Calculated properties

## Ag3AuF12 in P-1, no. 2
HSE results
calculated bandgap: 0.95 eV

## TiMnRhSn in F-43m, no. 216
HSE results
calculated bandgap: 0.77 eV

## ScInAl, thin (11-20)-oriented layer, ~14 Å thick
HSE results
calculated bandgap: 0.00 eV

## ordered NaIn0.5Ga0.5Te2 in I-4, no. 82, under 8 GPa
HSE results
calculated bandgap: 1.07 eV

## BaSrHf2O6 in R3, +0.75% shear strain between [0001] and [11-20]
BLYP results
calculated bandgap: 4.76 eV

## Zr2Ta3Ir in P63/mmc
r²SCAN results
calculated bandgap: 0.00 eV

## BaIn2O4 in P21/m, no. 11
vdW-DF results
calculated bandgap: 2.33 eV
experimental value: BaIn2O4 (monoclinic, P21/c): band gap = 2.8 eV (powder, diffuse reflectance)

## BaTiN2 in I-42d, no. 122, under 5 GPa
HSE results
calculated bandgap: 2.76 eV

## ordered NbReS3.5Te0.5 in Pm, no. 6, under uniaxial strain of +1.5% in the [010] direction, other dimensions fixed
HLE17 results
calculated bandgap: 0.22 eV

## PdTl2F6 in Fm-3m, no. 225
HSE03 results
calculated bandgap: 2.72 eV

## TlSnI3 in R-3
r2SCAN0 results
calculated bandgap: 3.29 eV

## 3R-MoS2 in R3m, +4.5% shear strain between [1-100] and [0001]
PBEsol+DMFT results
calculated bandgap: 1.03 eV